Computed values

r²SCAN+rVV10 run on Cs8AmO6 (R-3) finished: VB1–VB2 splitting in the spin channel of the VBM = 0.32 eV
r²SCAN+U run on BaMo(PO4)2 (P-3) finished: Θ_CW = 4.5 K [measured: BaMo(PO4)2 (C2/m): Curie-Weiss temperature -111 K (give or take 11, from the magnetic susceptibility, on a polycrystal)]
PET-MAD-S 1.6 (machine-learned potential) run on CsLiHgF6 (P312) finished: lowest optical-branch frequency at the BZ center (negative for an imaginary mode) = 52.02 cm⁻¹
r²SCAN run on CoMn₃W₂ (R-3m, no. 166) finished: Re ε_r at 633 nm wavelength = 4.8, imaginary dielectric function ε_2(633 nm) = 33